Simulation summary

With a learned potential, harmonic, on a structure that the potential relaxed and DFT didn't, we obtain for ZrO2 [P42/nmc] a lowest optical phonon at Γ (negative if imaginary) by a learned potential of 147 cm⁻¹, a highest phonon at Γ without the LO shift by a learned potential of 672 cm⁻¹, a lowest phonon among the waves that double the cell (negative if imaginary) by a learned potential of 66 cm⁻¹, a most imaginary phonon (negative, or 0 if there is none) by a learned potential of 0 cm⁻¹, a top of the phonon spectrum by a learned potential of 887 cm⁻¹ and a mean phonon frequency by a learned potential of 381 cm⁻¹. As measured, it has a highest zone-centre phonon of 648 cm⁻¹ (tetragonal, powder, Raman spectroscopy).
Calculations on LaYMgO4 [Pnma] with PET-MAD, harmonic, on a structure that the potential relaxed and DFT didn't yield a lowest optical phonon at Γ (negative if imaginary) by a learned potential of 59 cm⁻¹, a highest phonon at Γ without the LO shift by a learned potential of 616 cm⁻¹, a lowest phonon among the waves that double the cell (negative if imaginary) by a learned potential of 41 cm⁻¹, a most imaginary phonon (negative, or 0 if there is none) by a learned potential of 0 cm⁻¹, a top of the phonon spectrum by a learned potential of 667 cm⁻¹ and a mean phonon frequency by a learned potential of 304 cm⁻¹.